- TlCl (CsCl type, Pm-3m, Z = 1, 298 K): cell volume V (experimental) 56.36 Å³
- H18PdC6N2Cl2 (C2/m, 58 atoms per cell, diffraction): cell volume V (experimental) 567.6 Å³
- LiH3O2 (C2/m, Z = 4, diffraction): cell volume V (experimental) 182.1 Å³
- Pd (Fm-3m, 4 atoms per cell, diffraction): cell volume V (experimental) 62.01 Å³
- GdH3 (HoH3 type, P-3c1, Z = 6): cell volume V (experimental) 243.2 Å³
- MgCu2SiSe4 (Pmn21, Z = 2, 293 K, diffraction): cell volume V (experimental) 351.7 Å³
- CeCuSn (P63mc, 6 atoms per cell, polycrystal, powder X-ray diffraction): cell volume V (experimental) 143.1 Å³
- WB (I41/amd, Z = 8): cell volume V (experimental) 164.2 Å³